First-principles data

Na3Hg2 (P42/mnm) was studied in DFT-r2SCAN, where its net magnetic moment μ equals 0.00 μB/atom.
Within linear response in PBEsol, BaZr2P3 (P-3m1, #164) is found to have an electron-phonon coupling constant λ of 0.36.
TaMoCN (P3m1, #156) was studied in DFT-PBEsol, where its mean atomic volume equals 10.5 A^3/atom.
Within DFT-PBE, rock-salt LaTe (Fm-3m, #225) is found to have a bulk elastic modulus of 58 GPa. Experimentally, LaTe (Fm-3m) has a bulk modulus of 60.6 GPa.
Within DFT (LDA), a (0001) slab of α-quartz GeO2 (P3121, #152) (5.6-Å-thick slab) is found to have a surface electron affinity χ of 6.18 eV.
NaCuFe2Se3S (P1, #1) was studied in DFT-r2SCAN, where its highest magnetic moment on any atom equals 3.36 Bohr magnetons, its volume magnetization μ0M equals 0.00 T and its ferromagnetic stabilization energy relative to the lowest competing magnetic order equals -401 meV per magnetic atom.
LiGdF4 (I41/a) was studied in r2SCAN+rVV10, where its highest magnetic moment on any atom equals 6.87 Bohr magnetons, its volume magnetization μ0M equals 0.00 T and its ferromagnetic stabilization energy relative to the lowest competing magnetic order equals -1 meV per magnetic atom.
Within r2SCAN+rVV10, CrOCl (Pmmn, #59) is found to have a calculated density of 3.64 g cm⁻³, an energy above the convex hull of competing phases of 29 meV per atom and a cohesion energy of 4.70 eV per atom. In the lab, CrOCl (Pmmn) shows a density of 3.5 g/cm³.
Within r2SCAN+rVV10, AgBi(IO3)4 (Cc) is found to have a calculated density of 6.10 g cm⁻³, an energy above the convex hull of competing phases of 2 meV per atom and a cohesion energy of 3.07 eV per atom.
NiZn3 (P4/mmm, #123) was studied in DFT-PBEsol, where its calculated energy gap equals 0.00 eV.
Within DFT-PBE, NaInO2 (R-3m, #166) is found to have an electron effective mass of 0.23 m_0.
KTaSe2 (P63/mmc) was studied in DFT-r2SCAN, where its high-frequency dielectric constant equals 10.70, its lowest optical phonon frequency at Γ equals 35 cm-1 and its highest zone-centre vibrational frequency including the LO shift equals 267 cm-1.
Within r2SCAN+rVV10, a (120) slab of Yb3GeO (Pnma, #62) is found to have a surface energy σ of 1.17 J/m^2.
Within r2SCAN+rVV10, Tl2Pb6Te7 (Fm-3m, #225) is found to have a mean atomic volume of 34.9 A^3/atom.
PaCoGeH2 (P-6m2, #187) was studied in the learned potential PET-OMATPES, at its own relaxed structure and not DFT's, where its MLIP-relaxed volume equals 11.73 A^3/atom, its MLFF formation energy at the MLFF-optimized geometry equals -0.413 eV per atom and its ML-potential energy above competing phases at the potential's own optimised structure equals 28 meV per atom.
SrMgSnS4 (I-4, #82) was studied in DFT-r2SCAN, where its net magnetic moment μ equals 0.00 μB/atom.
Mg3AsP (P-3m1) was studied in DFT-r2SCAN, where its calculated density equals 2.93 g cm⁻³, its energy above the convex hull of competing phases equals 39 meV per atom and its cohesion energy equals 3.05 eV per atom.
BiI2Br (Immm, #71) was studied in r2SCAN+D4, where its mean atomic volume equals 41.0 A^3/atom.
AlGeF7 (Imma, #74) was studied in DFT-HSE06, where its calculated energy gap equals 8.43 eV.
MnTaWO6 (P42nm, #102) was studied in r2SCAN+U, where its highest magnetic moment on any atom equals 4.13 Bohr magnetons, its volume magnetization μ0M equals 0.00 T and its ferromagnetic stabilization energy relative to the lowest competing magnetic order equals -31 meV per magnetic atom.
Within DFT-PBE, ZrGa2 (Cmmm) is found to have a calculated density of 7.07 g cm⁻³, an energy above the convex hull of competing phases of -8 meV per atom, a cohesion energy of 4.38 eV per atom and a N(EF) of 0.34 per eV per atom.
Within DFT-r2SCAN, LiPtSb (F-43m, #216) is found to have a calculated density of 9.30 g cm⁻³, a cohesion energy of 3.93 eV per atom and a N(EF) of 0.45 per eV per atom.
TaMo (Pm-3m, #221) was studied in DFT-r2SCAN, where its mean atomic volume equals 16.6 A^3/atom.
TlYTe2 (R-3m, #166) was studied in DFT-HSE06, where its calculated energy gap equals 1.01 eV.
vacancy-ordered double perovskite K2HfCl6 was studied in r2SCAN+rVV10, where its formation energy equals -2.31 eV per atom. Measurements on it find a formation enthalpy of -1957 kJ/mol, or -2.254 eV/atom (298 K).
Within GFN1-xTB (tight binding), alpha-Sn (-3% (001) biaxial strain) is found to have a softest optical mode frequency at q = 0 (negative if unstable) of 213.3 cm-1.
Within DFT-r2SCAN, SrBO2(ClO2) (Cm, #8) is found to have a calculated density of 2.96 g cm⁻³, an energy above the convex hull of competing phases of 390 meV per atom and a cohesion energy of 4.65 eV per atom.
BeB2CN4 (Cm, #8) was studied in r2SCAN+rVV10, where its calculated energy gap equals 3.66 eV.
Within DFT-PBE, Bi substituting for Si in WSiC2 (P63mc) (1 in 8) is found to have a cell length a of 3.142 Å, a length of lattice vector c of 11.43 Å, a doped-site bond distance d_avg, averaged over the 4 nearest neighbours of 2.290 Å and a volumetric strain based on volume per atom of 3.727 %.
BaP2O6 (P-31m, #162) was studied in DFT-PBE, where its calculated density equals 4.51 g cm⁻³, its energy above the convex hull of competing phases equals 251 meV per atom and its cohesion energy equals 5.32 eV per atom. In the lab, BaP2O6 (amorphous) shows a density of 3.66 g/cm³ (melt-quenched glass).
epsilon-InSe (-1% (0001) biaxial strain) was studied in optB88-vdW, where its calculated energy gap equals 0.39 eV. Experimentally, unstrained InSe (P-6m2) has a band gap of 1.31 eV (4 K, near-band-edge photoluminescence peak).
Li2LuAlC2 (P3m1, #156) was studied in r2SCAN+rVV10, where its net magnetic moment μ equals 0.00 μB/atom.